CdTe, doped with 10^17.75 cm⁻³ Li, grown at 1000 °C with anion share 0.2 | r2SCAN | log10 of the holes per cm³ 17.83 | log10 of the solubility per cm³ 21.39 | supersaturation -0.883 eV
CsFeMnTe3 (C2/m) | r2SCAN+rVV10 | formation energy -0.64 eV/atom
Mn2O5 (Cmmm) | r2SCAN+U (remark: the magnetic order is undecided) | largest atomic moment 2.22 μB | magnetisation 0.00 T | size of the spin polarisation at Fermi level 0.0 % | lead of parallel spins over the best other order -39 meV per magnetic atom
Cs3STeTl (Pmn21) | HSE | calculated least direct gap 2.16 eV
CMo2N2Ta (P-6m2) | r²SCAN | phonon-limited resistivity at 300 K 16.4 μΩ cm
low-cristobalite gallium(III) phosphate | HSE | calculated least direct gap 6.65 eV; vs observed: GaPO4 (P3121): band gap = 7.1 eV
CCuZr2 (P63/mmc) | r²SCAN | density 6.72 g/cm³ | cohesive energy 6.17 eV/atom | states at Fermi level 0.67 per eV per atom
hcp strontium (P63/mmc) | GGA-PBEsol (remark: doubtful) | resistivity from phonons at 300 K (in the basal plane) 27.61 μΩ cm | resistivity from phonons at 300 K (along c) 27.69 μΩ cm | electron-phonon coupling constant λ 0.220 | electrons' mean free path at 300 K 17.30 nm; vs observed: Sr (FCC, Fm-3m): resistivity = 13 μΩ cm (298 K); Sr (fcc, Fm-3m): resistivity = 13.5 μΩ cm (300 K)
Co3Ge7 (Im-3m) | r²SCAN | density 7.90 g/cm³ | energy above competing phases 102 meV/atom | cohesive energy 4.09 eV/atom | states at Fermi level 0.17 per eV per atom
lanthanum pentaphosphide (LaP5) (P21/m) | HSE | calculated least direct gap 1.35 eV
indium trihydroxide (In(OH)3) (R3c) | r²SCAN | density 4.24 g/cm³ | energy above competing phases 43 meV/atom | cohesive energy 3.89 eV/atom; vs observed: In(OH)3 (cubic, Im-3): density = 4.4 g/cm³ (298 K)
CsCl-type AlSc | r²SCAN | density 3.12 g/cm³ | cohesive energy 4.28 eV/atom | states at Fermi level 0.36 per eV per atom
NiSb3 (Im-3) | r²SCAN | density 7.27 g/cm³ | energy above competing phases 15 meV/atom | cohesive energy 3.20 eV/atom | states at Fermi level 0.63 per eV per atom
platinum monogermanide (PtGe) (P63mc) | GGA-PBE (remark: doubtful) | density of states within about 0.2 eV of the Fermi level 0.336 states/eV per atom | mean Fermi velocity 5.963 10⁵ m/s
Cs2BaSrI6 (P21/c) | r2SCAN+rVV10 | net magnetic moment 0.00 μB/atom
AgLa2Tl (P4/mmm) | r²SCAN | net magnetic moment 0.17 μB/atom
In2STe2 (Cm), tin incorporated on the indium sublattice (next to 1 S and 3 Te), 1 out of 12 | GGA-PBE | substitution energy 0.87 eV
Ac7Cs4Na3O14 (R3m) | r²SCAN | electronic permittivity 3.63 | lowest optical vibration at Γ 11 cm⁻¹ | highest vibration at Γ, with the longitudinal shift 448 cm⁻¹ | mean frequency of the polar vibrations 132 cm⁻¹ | ions' part of the static permittivity 16.5
F7MnPd2 (P21) | r2SCAN+U | volume 13.1 Å³/atom
Cl6CuK2Sc (R3) | rev-vdW-DF2 | calculated band gap 2.07 eV
K2BeO2 (P21/c), N on O's site | the study of a defect (r2SCAN+rVV10, against HSE06's band edges) | defect's formation energy in mid-gap, under the growth that favours it 2.60 eV
CaS2Y (I41/amd) | r²SCAN | density 3.68 g/cm³ | energy above competing phases 24 meV/atom | cohesive energy 5.37 eV/atom | states at Fermi level 0.33 per eV per atom
PtS (P42/m) | r2SCAN+rVV10 | volume 17.0 Å³/atom; vs observed: PtS (P42/mmc): volume = 18.36 Å³/atom (diffraction)
Au3KS2 (P-3m1) | HSE | formation energy -0.50 eV/atom
Zr2Br3Cl3 (P-62m) | HSE | calculated least direct gap 1.12 eV
thallium bismuth disulfide (TlBiS2) (R-3m) | GGA-PBE | calculated smallest direct gap 0.499 eV; vs observed: band gap = 0.4 eV
Pd3Rb2S4 (Fddd) | r2SCAN+rVV10 | density 4.75 g/cm³ | energy above competing phases -48 meV/atom | cohesive energy 3.89 eV/atom
corundum-type In2O3 (R-3c) | an independent-particle absorption spectrum (r2SCAN, shifted to G0W0's gap) | calculated height of the onset of absorption above the band gap 0.41 eV
Be3C3MgSi (R3m) | r²SCAN | net magnetic moment 0.00 μB/atom
O5TaV (Pm), 4.5 GPa | GGA-PBE | calculated band gap 0.80 eV
I6PbTh (P312) | rev-vdW-DF2 | volume 45.2 Å³/atom
cubic double perovskite strontium aluminum niobate | r²SCAN | density 5.50 g/cm³ | energy above competing phases -49 meV/atom | cohesive energy 6.36 eV/atom